Calculated properties

According to AM05, RuNiAg₂Al₆ (Amm2) (remark: doubtful: it includes the strain energy of another functional's geometry) has a formation energy of -0.3 eV/atom.
At the PBE0 level, KTiO(AsO4) (Pna21) shows an a-axis lattice constant of 13.161 Å, a b of 6.591 Å and a c of 10.782 Å. When it is measured, a = 13.13, b = 6.581, c = 10.781 Å (diffraction, on the paper's own axes).
At the r²SCAN level, Sc₄Co₃In (P4/mmm) shows a DOS at EF of 0.29 per eV per atom.
At the r²SCAN+rVV10 level, K₂CdPo₂ (Ibam) shows a mean atomic volume of 40 Å^3/atom.
At the r²SCAN level, MgIrCuAl (F-43m) shows a ħω_p (intraband, unscreened) of 7.19 eV, a lowest-energy plasmon of 17.90 eV, a localized surface plasmon resonance quality factor −ε1/ε2 at 633 nm of 1.1, a solar absorptance αs (opaque) of 28 %, a visible transmittance T_vis at a film thickness of 10 nm of 44 % and a mean imaginary part of the interband dielectric function from 800 to 2500 nm of 32.
According to r²SCAN, BaCu3V2O8(OH)2 (C2/m) has a formation energy of -1.9 eV/atom.
According to r²SCAN, BaSrBiSbO₆ (R3) has a Sb 5s orbital occupancy per atom of 0.7, an occupied Sb 5s band centre relative to the VBM of -8.28 eV, a Sb 5p orbital occupancy per atom of 1.1, an occupied Sb 5p band centre relative to the VBM of -4.93 eV, an O 2p orbital occupancy per atom of 5.2 and an occupied O 2p band centre relative to the VBM of -2.66 eV.
At the r²SCAN+rVV10 level, Tb₂SbN (P4/nmm) shows a mean atomic volume of 23 Å^3/atom.
At the r²SCAN level, TiCr2Pt9 (P4/mmm) shows an electronic density of states near the Fermi level (within about 0.4 eV) of 0.846 states/eV per atom, a spin polarization near EF of 44.09 %, a Hill shear modulus of 101.7 GPa, a Hill-averaged Young's modulus of 268.0 GPa, a C11 of 353.8 GPa and a C12 of 192.7 GPa.
At the r²SCAN+rVV10 level, C16H15BrN2OS2 (P-1) shows a distance to the convex hull of 266 meV/atom, a cohesive energy per atom of 4.84 eV/atom and a crystal density of 1.69 g/cm³.
At the r²SCAN+rVV10 level, CaSb₂Te₄ (R3̄m) shows a Bader volume averaged over Ca sites of 14.7 Å³, a Bader volume averaged over Sb sites of 25.7 Å³ and a Bader volume averaged over Te sites of 41.1 Å³.
At the HSE06+D3 level, alpha-bismuth sesquioxide (P2₁/c) shows a theoretical Eg of 3.3 eV. In the lab, Bi2O3 (P21/c) shows a band gap of 2.85 eV (α, monoclinic).
At the r²SCAN level, the (041) surface of Sc5Re2C7 (Cmmm) shows a specific surface energy of 1.5 J m⁻².
According to r²SCAN, Au₄SiBi (Cmcm) has an imaginary dielectric function ε2 (interband only) at 0.5 eV of 51, an imaginary dielectric function ε2 (interband only) at 0.75 eV of 58, an imaginary dielectric function ε2 (interband only) at 1 eV of 45, an imaginary dielectric function ε2 (interband only) at 1.25 eV of 41, an imaginary dielectric function ε2 (interband only) at 1.5 eV of 34 and an imaginary dielectric function ε2 (interband only) at 2 eV of 25.
At the r²SCAN level, the (001) surface of YIr₄Ga₆ (I4̄2m) (13.8 Å thick layer) shows an electronic density of states near the Fermi level (within about 0.2 eV) of 0.533 states/eV per atom.
According to r²SCAN, MoSi (P2₁3) has a crystal density of 7.186 g/cm³, an average nearest-neighbor distance ⟨dNN⟩ of 2.428 Å, an a-axis lattice constant of 4.858 Å and a mean bond length between the Mo site and its 13 nearest neighbours of 2.780 Å.
According to r²SCAN, PtAuZn₄ (C2/m) has a 450 nm reflectance of 54 %, a 550 nm reflectance of 60 %, a 633 nm reflectance of 72 % and a 650 nm reflectance of 74 %.
At the r²SCAN+rVV10 level, a film of Ta₂C (0001) (P3̄m1) on NbAs (101) (I4₁md) shows an ideal work of separation of 4.16 J m⁻², a minimum distance across the interface d_min of 2.46 Å and a contact potential of 0.59 eV.
According to r²SCAN, Sr₂NiRh₃Sn₄ (P4̄m2) has a width of the photon-energy range with hyperbolic dispersion of 0.00 eV and a mean imaginary part of the interband dielectric function from 800 to 2500 nm of 37.
At the HSE level, the (010) surface of Cs₃NaPt₂(CN)₈·3H₂O (C2/c) (terminated by Cs (out of CsH₂) over Pt₂C₈N₆, 2 N, 2 H (out of CsH₂) and 4 H, from the bulk band edges) shows a surface electron affinity (EA) of 3.3 eV.
At the r²SCAN level, erbium oxyselenide (P3̄m1) shows a single-axis rms displacement u_rms (Er, 298 K) of 0.063 Å, a single-axis rms displacement u_rms (O, 298 K) of 0.073 Å and a single-axis rms displacement u_rms (Se, 298 K) of 0.070 Å.
At the r²SCAN+rVV10 with HSE06 band edges level, the Ge₂ON₂ (110) (Cmc2₁)/SiO₂ (101) (P4₁2₁2) heterojunction shows a band offset VBM(Ge₂ON₂) − VBM(SiO₂) of 0.986 eV and a band offset CBM(Ge₂ON₂) − CBM(SiO₂) of -2.11 eV.
According to r²SCAN, TaCo₂ (Fd3̄m) (remark: doubtful) has a mean atomic volume of 13 Å^3/atom. Experimentally, it has a volume of 12.59 Å³/atom (diffraction).
At the r²SCAN level, NdBi₂O₄I (P4/mmm) (evaluated at temperature T = 600 K) shows an upper cut-off frequency enclosing 50% of the integrated spectral thermal conductivity κ(ω) for 100 nm grains of 69 cm^-1 and an upper cut-off frequency enclosing 90% of the integrated spectral thermal conductivity κ(ω) for 100 nm grains of 305 cm^-1.